- Mn3Pt2 [P4/mmm], -2% uniaxial strain along [100]: PBEsol (remark: not the ground state; doubtful; without LO-TO splitting) maximum zone-center phonon frequency (no LO-TO splitting) 257 cm⁻¹
- TbAu2Al2 [P4/nmm]: r2SCAN EPC constant λ 0.46, relative contribution of the three lowest phonon branches to λ 21 %, T_c (superconducting, no 4f moments) 0.47 K, anisotropic superconducting T_c neglecting 4f magnetic moments 0.52 K, critical temperature T_c from McMillan's formula with 4f magnetism ignored 0.55 K, T_c (Allen-Dynes, no 4f moments) 0.56 K
- orthorhombic KVO2(SO4) [P212121, no. 19]: r2SCAN principal component of the electric field gradient at the potassium site -0.85 ×10²¹ V/m², quadrupole asymmetry parameter for potassium 0.73, K NQCC (absolute value) 1.24 MHz, highest-frequency K NQR line 0.673 MHz, principal component of the electric field gradient at the vanadium site 4.11 ×10²¹ V/m², quadrupole asymmetry parameter for vanadium 0.36
- tetragonal SmCoIn5 [P4/mmm, no. 123]: r2SCAN resistivity × MFP, worst axis 30.7 ×10⁻¹⁶ Ω m²
- orthorhombic BiGaO4 [Cmmm, no. 65], (021) facet: r2SCAN E_surf 0.9 J m-2
- trigonal BaSi2: PET-MAD-S 1.6 (machine-learned potential) atomic volume 25 Å³ per atom [lab value: volume = 25.20 Å³/atom (diffraction)]
- rhombohedral HgCd4Te5 [R3m, no. 160]: AMSET (on r²SCAN's bands) electron mobility in the cell 1163.9 cm2/V·s, μ_p in the cell 69.5 cm2/V·s
- β1-K2ThF6: r2SCAN vibrational Helmholtz free energy at 50 K 40 meV atom⁻¹, vibrational Helmholtz free energy at 100 K 37 meV atom⁻¹, vibrational Helmholtz free energy at 200 K 22 meV atom⁻¹, vibrational Helmholtz free energy at 298 K -4 meV atom⁻¹, vibrational Helmholtz free energy at 600 K -122 meV atom⁻¹, vibrational Helmholtz free energy at 1000 K -338 meV atom⁻¹
- CsFe2AuBr8 [C2/m]: HSE06 largest absolute integrated magnetization in any Fe atomic sphere 3.90 Bohr magnetons, largest absolute integrated magnetization in any Br atomic sphere 0.14 Bohr magnetons
- tetragonal K2Ca2AsP [P4mm, no. 99]: r²SCAN+rVV10 As NQCC (absolute value) 26.2 MHz, highest-frequency As NQR line 13.1 MHz, principal component of the electric field gradient at the phosphorus site 1.26 ×10²¹ V/m², quadrupole asymmetry parameter for phosphorus 0.00
- tetragonal TiCuGa2 [P4/mmm, no. 123], (111) facet, outermost layer TiCuGa2, subsurface TiCuGa2: r2SCAN workfunction 4.3 eV
- BaRuGa6 [P4/mmm]: optB88-vdW (remark: doubtful: it includes the strain energy of another functional's geometry) enthalpy of formation -0.3 eV atom⁻¹
- monoclinic Rb3Ba2PaS6 [C2/m, no. 12]: r²SCAN+rVV10 shifted to the HSE06 gap long-wavelength limit of the optical refractive index n_∞ 2.04, electronic dielectric constant 4.17, index of refraction n for 589 nm light 2.13, long-wavelength refractive-index anisotropy 0.060, birefringence at 589 nm 0.073, Abbe number V_d 15
- rhombohedral LaNi2Ga [R-3m, no. 166]: r2SCAN DOS(E_F) 0.69 per eV per atom
- tetragonal V2Mo [I4/mmm, no. 139], (110) facet, 6.4 Å film: LDA (remark: doubtful: it includes the strain energy of another functional's geometry) E_surf 3.1 J m-2
- η-Ti3NiAl2N: r2SCAN single-crystal elastic constant C11 361 GPa, single-crystal elastic constant C12 84.2 GPa, single-crystal elastic constant C44 133 GPa
- monoclinic Ag2HgSnSTe3 [Cm, no. 8], at 2 GPa: r2SCAN lowest zone-center optical phonon frequency (negative if imaginary) 17.29 cm⁻¹
- tetragonal LiUO2(AsO4)·4H2O [P4/n, no. 85]: r²SCAN+rVV10 (remark: without LO-TO splitting) maximum zone-center phonon frequency (no LO-TO splitting) 3541 cm⁻¹
- rhombohedral SnZnSi2O6 [R3, no. 146]: rev-vdW-DF2 atomic volume 13 Å³ per atom
- Ba2P7Br [P21/m], electrons: HSE06 + spin-orbit coupling peak τ-scaled power factor σS²/τ at room temperature 8.7 ×10¹⁰ W/(m K² s), peak τ-scaled power factor σS²/τ at 600 K 23 ×10¹⁰ W/(m K² s), peak τ-scaled power factor σS²/τ at 900 K 32 ×10¹⁰ W/(m K² s)
- amorphous As20Sb11Te69: r²SCAN+rVV10 (remark: a learned potential made the glass) material density 5.65 g/cc
- cubic HfCo4Ga [F-43m, no. 216]: r2SCAN site-resolved magnetic moment (Hf) -0.30 Bohr magnetons, site-resolved magnetic moment (Co) 1.75 Bohr magnetons, site-resolved magnetic moment (Ga) 0.03 Bohr magnetons
- orthorhombic KAg2TaSe4 [Ama2, no. 40]: r²SCAN+rVV10 shifted to the HSE06 gap long-wavelength limit of the optical refractive index n_∞ 2.39, electronic dielectric constant 5.72, index of refraction n for 589 nm light 2.61, long-wavelength refractive-index anisotropy 0.071, birefringence at 589 nm 0.081, optical absorption edge at 1 μm⁻¹ (direct transitions only) 2.65 eV
- tetragonal Mn2MoGa [P4/mmm, no. 123]: r2SCAN DOS(E_F) 0.60 per eV per atom